Computed values

At the r²SCAN level, GdLiO2 (P2_1/c, no. 14) shows an E_f of -3.06 eV atom⁻¹.
At the GGA-PBEsol level, M'-YTaO4 (P2/c) (+2% uniaxial strain along [001], other dimensions held) shows a strain energy of 4.232 meV atom⁻¹ and a σ (uniaxial, tension positive) of 5.946 GPa.
According to HSE, AsN3Zn2 (Cmc2_1, no. 36) has a calculated band gap of 3.03 eV.
According to DFT-LDA, rock-salt ZrN (Fm-3m) (at 4 GPa) has a density of states within about 0.2 eV of the Fermi energy of 0.321 states/eV per atom, an average electron speed at the Fermi level of 10.50 10⁵ m/s, a directionally averaged bare plasma frequency of 9.011 eV and a product of resistivity and electron mean free path, averaged over directions of 6.518 10⁻¹⁶ Ω m². As measured, ZrN (Fm-3m) has a plasma energy of 8.07 eV (film, 295 K, Drude-Lorentz fit to published optical spectra).
According to MACE-MPA-0 (machine-learned potential), the (11-20) surface plane of iron palladium (R-3m, no. 166) (6.8 Å slab) has a surface energy σ of 1.66 J/m^2.
According to GGA-PBE, MgAl2O4 spinel (Fd-3m) has an E_f of -2.95 eV atom⁻¹. In the lab, it shows a formation enthalpy of -2299.9 kJ/mol (298 K).
According to r²SCAN, F7NaW (R3, no. 146) has an E_f of -2.94 eV atom⁻¹.
According to GW (G0W0 from PBE), rock salt lithium iodide (at a pressure of 1 GPa) has a calculated band gap of 5.97 eV. When LiI (NaCl structure, Fm-3m) at ambient pressure is measured, the band gap is 6.1 eV.
According to r²SCAN, melilite-type MnO7Si2Sr2 has a density of 3.88 g/cm^3, a formation energy ΔE_cp relative to the most competing phases of -10 meV atom⁻¹ and a crystal binding energy relative to isolated atoms of 6.06 eV atom⁻¹.
At the GGA-PBEsol level, D022 niobium trialuminide (I4/mmm, no. 139) shows a density of 4.609 g/cm^3, a mean NN distance of 2.704 angstrom, an a of 3.824 angstrom, a c-axis lattice parameter of 8.569 angstrom and a mean bond length between the Nb site and its 12 nearest neighbours of 2.815 angstrom. As measured, it has a = 3.841, c = 8.609 Å (D0_22). As measured, NbAl3 (DO22, I4/mmm) has a density of 4.5 g/cm³ (approximate).
According to PBE+D3(BJ), a sheet of YLuCl6 (C2) (3 layers) has a cleavage energy of 0.17 J/m^2.
At the r²SCAN level, palladium(II,IV) fluoride (P-31c, no. 163) shows a V/N of 12.7 A^3/atom. When PdF3 (R-3c) is measured, the volume is 12.78 Å³/atom (diffraction).
According to r²SCAN, CuDyIn2Te3 (R3m, no. 160) has an E_f of -0.69 eV atom⁻¹.
According to GGA-PBEsol, Li2AlF5 (Immm) has a net spin moment of 0.00 μB per atom.
According to HSE, calcium ferrite-type CaAl2O4 (Pnma, no. 62) has a calculated band gap of 6.75 eV.
According to GGA-PBEsol, ordered MgSe0.75S0.25 (Pm-3m, no. 221) has a V/N of 19.5 A^3/atom.
According to HSE, CsPrPt2 (R-3m, no. 166) (remark: 4f levels left out) has a calculated minimum direct band gap of 0.33 eV.
According to r²SCAN, ZrCoAs (F-43m) has a wavenumber of the lowest-lying optical phonon at the Brillouin zone centre (negative if imaginary) of 217.8 1/cm.
According to r²SCAN, Cu4RbS4 (I4/m, no. 87) has an E_f of -0.48 eV atom⁻¹.
According to GGA-PBE, IrUY4 (P4/mcc, no. 124) has a V/N of 27.7 A^3/atom.
According to GGA-PBE, IrScSn (P-62m, no. 189) has a calculated band gap of 0.00 eV.
According to GGA-PBEsol, tetragonal BaO2 (I4/mmm) (+2.4% biaxial strain in the (001) plane, other dimensions held) has a calculated direct band gap of 2.038 eV.
According to GGA-PBEsol, CdSSeZn (P3m1, no. 156) has a calculated band gap of 1.12 eV. In experiments on Cd0.5Zn0.5S0.5Se0.5 (wurtzite, P63mc), the band gap is 2.45 eV (film, 300 K, optical transmission).
According to r²SCAN, rock-salt ScAs (Fm-3m) (-1% biaxial strain in the (001) plane) has a bulk resistivity at room temperature of 16.1 μΩ·cm. Experimentally, unstrained ScAs (Fm-3m) has a resistivity of 219 μΩ cm (powder, 300 K, four-lead).